First-principles data

r2SCAN+U predicts that triclinic Fe3CoLi4O8 (#1) has a density of 3.61 g/cm³ and an energy above competing phases of 48 meV/atom.
HSE gives tetragonal TiK2Si4O11 (#79) a computed least direct gap of 5.74 eV.
r2SCAN, for the best-conducting or the mean polarisation gives orthorhombic In4RhCa (#51) an energy of the lowest plasmon for the best-conducting or the mean polarisation of 12.33 eV.
VASP (PBEsol) gives c-GaN with 10^20.3 cm⁻³ of Mg incorporated during growth (1200 °C, anion share 1, 10^−1 bar hydrogen) and a subsequent anneal at 900 °C (remark: hydrogen from H2 or its compound with the anion, whichever gives it the lower chemical potential) an acceptor level of 0.127 eV.
r2SCANh gives CsLuO2 (R-3m) a volume of 17.6 Å³ per atom.
r²SCAN gives monoclinic CuCs2HS2 (#11) a density of 3.33 g/cm³, an energy above competing phases of 24 meV/atom and a cohesive energy of 3.15 eV/atom.
HSE06@PBE gives rhombohedral ZnBeSeTe (#160) (-3% biaxial strain in the (0001) plane, other dimensions held) a computed band gap of 2.52 eV.
r2SCAN+rVV10 gives monoclinic Ag3GeS3Cl (#4) a net moment of 0.00 μB per atom.
r²SCAN predicts that CoIr4Al5 (P4/mmm) has a volume of 13.0 Å³ per atom.
HSE predicts that monoclinic ReVO6 (#5) has an energy of formation of -1.80 eV per atom.
self-consistent phonons (a learned potential corrected by r2SCAN, on DFT's structure as the potential relaxed it when warm) predicts that monoclinic Ag2Mg7Na5Sb7 (#6) (temperature: 300) has a lowest static frequency in the superlattice at 300 K by SCPH in a potential corrected to r2SCAN of 21 cm⁻¹, a static frequency of the softest mode that doubles the cell at 300 K by SCPH in a potential corrected to r2SCAN of 21 cm⁻¹, a static frequency of the lowest optical mode at Γ at 300 K by SCPH in a potential corrected to r2SCAN of 27 cm⁻¹, a static frequency of the lowest optical mode at Γ, if it's polar, at 300 K by SCPH in a potential corrected to r2SCAN of 27 cm⁻¹, an anharmonicity σ, with zero-point motion, at 300 K by SCPH in a potential corrected to r2SCAN of 0.29 and a volume at 300 K by SCPH in a potential corrected to r2SCAN of 26.27 Å³ per atom.
r²SCAN gives monoclinic K2CuC2O6 (#12) an energy of formation of -1.60 eV per atom.
GGA-PBEsol gives rocksalt zirconium nitride (#225) (+3.6% biaxial strain in the (001) plane, other dimensions held) a resistivity times mean free path, ρλ (in the basal plane) of 7.159 10⁻¹⁶ Ω m², a resistivity times mean free path, ρλ (along c) of 6.634 10⁻¹⁶ Ω m², an energy relative to the unstrained cell of 57.69 meV/atom and a mean in-plane stress, positive in tension of 19.59 GPa.
r²SCAN predicts that tetragonal AlHTe (#98) has a volume of 29.6 Å³ per atom.
HSE predicts that NbS2Br2 (C2/m) has a computed least direct gap of 2.35 eV.
r2SCAN+rVV10 predicts that cubic RaBr2 (radium bromide) (#225) has a density of 5.31 g/cm³ and a cohesive energy of 4.03 eV/atom. Experimentally, RaBr2 (Pnma) has a density of 5.79 g/cm³.
r2SCAN+rVV10 gives cubic PbEu3N (#221) a largest atomic moment of 6.54 μB, a magnetisation of 1.85 T, a size of the spin polarisation at Fermi level of 95 % and a lead of parallel spins over the best other order of 7 meV per magnetic atom.
r2SCAN+rVV10 gives ferroelectric tin thiohypodiphosphate a density of 3.50 g/cm³, an energy above competing phases of -26 meV/atom and a cohesive energy of 3.68 eV/atom. Experiment gives Sn2P2S6 (Pc) a density of 3.54 g/cm³ (298 K).
GW (G0W0 from PBEsol) predicts that rocksalt lead selenide (+2.4% uniaxial strain along [001]) has a computed band gap of 0.64 eV. Experiment gives unstrained PbSe (Fm-3m) a band gap of 0.27 eV (powder, diffuse reflectance).
GGA-PBEsol predicts that rhombohedral CaCN2 (calcium cyanamide) (#166) (+0.75% biaxial strain in the (0001) plane) (remark: without LO-TO splitting) has a top optical phonon of 2079 cm⁻¹. In the lab, unstrained CaCN2 (R-3m) shows a highest zone-centre phonon of 2031 cm⁻¹ (powder, IR absorption).
GGA-PBE gives hexagonal SnNi (#194) a volume of 17.6 Å³ per atom. Experimentally, it has a volume of 18.18 Å³/atom (diffraction).
r²SCAN gives orthorhombic PbCd4K (#63) a volume of 29.1 Å³ per atom.
PET-OMAD-S (machine-learned potential) predicts that gamma''-Ni3Nb has a bulk modulus of 211 GPa.
GGA-PBEsol gives MoTa2C3 (P-3m1) an energy of formation of -0.42 eV per atom.
HSE predicts that tetragonal BeP2O6 (beryllium metaphosphate) (#96) has a computed band gap of 7.98 eV.
GGA-PBE predicts that orthorhombic LaSCl (lanthanum sulfide chloride) (#62) has a volume of 24.2 Å³ per atom. In the lab, LaSCl (Pbcm) shows a volume of 28.01 Å³/atom (diffraction).
r²SCAN gives tetragonal NaLaO2 (sodium lanthanum oxide) (#141) a bulk modulus of 87 GPa.
r²SCAN gives tetragonal TaMnN (#129) a net moment of 0.00 μB per atom.
r²SCAN gives orthorhombic In2PtBa (#63) a density of 8.62 g/cm³, an energy above competing phases of -40 meV/atom, a cohesive energy of 3.91 eV/atom and a states at Fermi level of 0.41 per eV per atom.
r²SCAN gives cubic PbNi4Sc (#216) a density of 9.80 g/cm³, an energy above competing phases of 35 meV/atom, a cohesive energy of 4.48 eV/atom and a states at Fermi level of 0.78 per eV per atom.
r²SCAN gives orthorhombic Zn5Ba (#63) a density of 6.54 g/cm³, a cohesive energy of 1.83 eV/atom and a states at Fermi level of 0.37 per eV per atom.
r2SCAN+U predicts that MnReCl6 (R-3) has a net moment of 0.25 μB per atom.